monoclinic Sr₂AlSi (P2₁/m) by DFT-r2SCAN -> average volume per atom 31 Å³/atom
monoclinic Au₅Al (C2/m) by DFT-r2SCAN -> average volume per atom 17 Å³/atom
Ba2TlNbO6 (R-3), +1.6% uniaxial strain along [0001] by DFT-r2SCAN -> average volume per atom 15 Å³/atom
Al (Fm-3m), -2.4% uniaxial strain along [111] by MEAM (force field) -> average volume per atom 16 Å³/atom; vs experiment: unstrained Al (Fm-3m): volume = 16.60 Å³/atom (diffraction)
rhombohedral In₂O₆BrCl (R3m) by BLYP -> average volume per atom 21 Å³/atom
monoclinic CsSrAsS₄ (P2₁/m) by r²SCAN+rVV10 -> average volume per atom 29 Å³/atom
Rb3K2LiBi2 (R-3m) by DFT-HSE06 -> average volume per atom 42 Å³/atom
tetragonal AgHg₂GaTe₄ (I4̄2m), biaxially strained by +1.2% in the (001) plane by DFT-HSE06 -> average volume per atom 33 Å³/atom
tetragonal lead(II) oxide (PbO) (I4/m) by r²SCAN+rVV10 -> average volume per atom 22 Å³/atom; vs experiment: PbO (P4/nmm): volume = 19.64 Å³/atom (diffraction)
monoclinic Pb₂Cu(BO₃)₂ (P2₁/c) by r²SCAN+U -> average volume per atom 13 Å³/atom
K2Tl4La2SeS5 (Pm), no spin by r²SCAN+rVV10 -> average volume per atom 31 Å³/atom
orthorhombic CoSnO₄ (Pbcn) by r²SCAN+U+rVV10 -> average volume per atom 11 Å³/atom
cubic K₈Ni₃H₁₂Br₂ (Pm3̄m) by DFT-r2SCAN -> average volume per atom 19 Å³/atom
tetragonal FeCoPt₆ (P4/mmm) by DFT-r2SCAN -> average volume per atom 15 Å³/atom
monoclinic VSnSe₃Te (Pm) by r²SCAN+D3(BJ) -> average volume per atom 25 Å³/atom
trigonal LaErCu₂Si₂ (P3̄m1) by DFT-r2SCAN -> average volume per atom 20 Å³/atom